Computed values

r2SCAN gives LaPd2Zn9 [I41/amd] a ΔE_hull of 0.0 meV atom⁻¹, a cohesive energy (E_coh) of 2.54 eV atom⁻¹, a density of states at the Fermi energy of 0.46 per eV per atom, a bare electronic specific heat coefficient γ of 13.0 mJ/(mol K²) and a ρ of 8.12 g cm⁻³. r2SCAN+rVV10 predicts that Hg₃Te₂Cl₂ [#199] has an entropy of lattice vibrations at 50 K of 98.7 J/(mol K), an entropy of lattice vibrations at 100 K of 186.9 J/(mol K), an entropy of lattice vibrations at 200 K of 296.8 J/(mol K), an entropy of lattice vibrations at 298 K of 364.7 J/(mol K), an entropy of lattice vibrations at 600 K of 485.1 J/(mol K) and an entropy of lattice vibrations at 1000 K of 574.0 J/(mol K). r2SCAN gives MgMn₄S₈ [#166] a ΔE_hull of 35 meV atom⁻¹, a cohesive energy (E_coh) of 3.88 eV atom⁻¹, a density of states at the Fermi energy of 0.08 per eV per atom, a bare electronic specific heat coefficient γ of 2.5 mJ/(mol K²) and a ρ of 3.32 g cm⁻³. r2SCAN gives Fe₄Ni₅Pt [#12] a ΔE_hull of 20 meV atom⁻¹, a cohesive energy (E_coh) of 4.91 eV atom⁻¹, a density of states at the Fermi energy of 0.60 per eV per atom, a bare electronic specific heat coefficient γ of 14.1 mJ/(mol K²), a ρ of 10.17 g cm⁻³ and an energy of formation including the spin-orbit interaction of -0.149 eV atom⁻¹. r2SCAN predicts that VRuRh₄ [#65] has a ΔE_hull of 46 meV atom⁻¹, a cohesive energy (E_coh) of 5.70 eV atom⁻¹, a density of states at the Fermi energy of 0.88 per eV per atom, a bare electronic specific heat coefficient γ of 12.42 mJ/(mol K²) and a ρ of 11.53 g cm⁻³. r2SCAN predicts that Sc₃Zr₃FeBi₂ [#189] has a ΔE_hull of 111 meV atom⁻¹, a cohesive energy (E_coh) of 4.61 eV atom⁻¹, a density of states at the Fermi energy of 0.54 per eV per atom, a bare electronic specific heat coefficient γ of 11.52 mJ/(mol K²), a ρ of 7.28 g cm⁻³ and an energy of formation including the spin-orbit interaction of -0.324 eV atom⁻¹. PBEsol+DMFT predicts that ZrTiNSe [#187] has a γ of 4.836 mJ/(mol K²). r2SCAN gives Sr₃Au₄Ga₄ [#71] a ΔE_hull of 8 meV atom⁻¹, a cohesive energy (E_coh) of 3.45 eV atom⁻¹, a density of states at the Fermi energy of 0.51 per eV per atom, a bare electronic specific heat coefficient γ of 13.1 mJ/(mol K²), a ρ of 8.47 g cm⁻³ and an energy of formation including the spin-orbit interaction of -0.696 eV atom⁻¹. PBEsol+DMFT gives Hf₂MoSiC₄ [#156] (P3m1 order with 20% unlike pairs) a γ of 8.504 mJ/(mol K²). PBEsol+DMFT predicts that a free-standing 2D crystal of VTe₃ [#11] (2 layers) has a γ of 20.812 mJ/(mol K²). PBEsol+DMFT gives Ti2PdAl8 [P4/mmm] a γ of 15.42 mJ/(mol K²). PBEsol+DMFT predicts that the (010) face of FeRhS₄ [#14] (5.5 Å film) has a γ of 14.364 mJ/(mol K²). r2SCAN+U gives MgNiP₂O₇ [#5] an entropy of lattice vibrations at 50 K of 10 J/(mol K), an entropy of lattice vibrations at 100 K of 40 J/(mol K), an entropy of lattice vibrations at 200 K of 109 J/(mol K), an entropy of lattice vibrations at 298 K of 172 J/(mol K), an entropy of lattice vibrations at 600 K of 318 J/(mol K) and an entropy of lattice vibrations at 1000 K of 444 J/(mol K). r2SCAN gives Mg₅Al [#1] a ΔE_hull of 31 meV atom⁻¹, a cohesive energy (E_coh) of 2.00 eV atom⁻¹, a density of states at the Fermi energy of 0.39 per eV per atom, a bare electronic specific heat coefficient γ of 5.46 mJ/(mol K²) and a ρ of 1.93 g cm⁻³. r2SCAN+rVV10 predicts that Ba2P7I [P21/m] has an entropy of lattice vibrations at 50 K of 50 J/(mol K), an entropy of lattice vibrations at 100 K of 124 J/(mol K), an entropy of lattice vibrations at 200 K of 239 J/(mol K), an entropy of lattice vibrations at 298 K of 323 J/(mol K), an entropy of lattice vibrations at 600 K of 485 J/(mol K) and an entropy of lattice vibrations at 1000 K of 610 J/(mol K). r2SCAN predicts that HfTi5Pt6 [Cmmm] has a ΔE_hull of 53 meV atom⁻¹, a cohesive energy (E_coh) of 6.31 eV atom⁻¹, a density of states at the Fermi energy of 0.57 per eV per atom, a bare electronic specific heat coefficient γ of 16.2 mJ/(mol K²), a ρ of 13.94 g cm⁻³ and an energy of formation including the spin-orbit interaction of -0.981 eV atom⁻¹. r2SCAN gives VMnRh₂ [#123] a ΔE_hull of 60 meV atom⁻¹, a cohesive energy (E_coh) of 5.10 eV atom⁻¹, a density of states at the Fermi energy of 1.09 per eV per atom, a bare electronic specific heat coefficient γ of 10.32 mJ/(mol K²) and a ρ of 9.49 g cm⁻³. PET-OMAD-S (machine-learned potential) gives TiPtSi [#216] a mean coefficient of linear thermal expansion at T = 300 K of 6.388 10⁻⁶/K, a macroscopic Grüneisen parameter at 300 K of 1.511, a heat capacity at constant pressure (300 K) of 67.17 J/(mol K) and an entropy at 298.15 K of 80.04 J/(mol K). PBEsol+DMFT gives Pd₅AuP [#123] a γ of 7.525 mJ/(mol K²). r2SCAN, harmonic gives ScAsS [Pnma] a high-to-low edge ratio of the lowest-lying vibrational band gap at the r2SCAN level (1 if no gap opens) of 1, a vibrational zero-point energy at the r²SCAN level of 36.9 meV atom⁻¹ and a phonon entropy at 298 K calculated with r2SCAN of 87.6 J/(mol K). r2SCAN predicts that La₁₄ZnIn [#123] has a ΔE_hull of 46 meV atom⁻¹, a cohesive energy (E_coh) of 3.78 eV atom⁻¹, a density of states at the Fermi energy of 1.01 per eV per atom, a bare electronic specific heat coefficient γ of 38.1 mJ/(mol K²) and a ρ of 6.37 g cm⁻³. r2SCAN+rVV10 predicts that LaIn2Sb [P4/mmm] has a ΔE_hull of 70 meV atom⁻¹, a cohesive energy (E_coh) of 3.77 eV atom⁻¹, a density of states at the Fermi energy of 0.51 per eV per atom, a bare electronic specific heat coefficient γ of 4.80 mJ/(mol K²), a ρ of 7.48 g cm⁻³ and an energy of formation including the spin-orbit interaction of -0.693 eV atom⁻¹. r2SCAN predicts that La₃Ag₉Zn₂ [#71] has a ΔE_hull of 49 meV atom⁻¹, a cohesive energy (E_coh) of 3.12 eV atom⁻¹, a density of states at the Fermi energy of 0.54 per eV per atom, a bare electronic specific heat coefficient γ of 17.9 mJ/(mol K²) and a ρ of 8.32 g cm⁻³. PBEsol+DMFT gives NiSi [C2/m] a γ of 1.496 mJ/(mol K²). In the lab, NiSi (Pnma) shows a Sommerfeld coefficient of 1.73 mJ/(mol K²).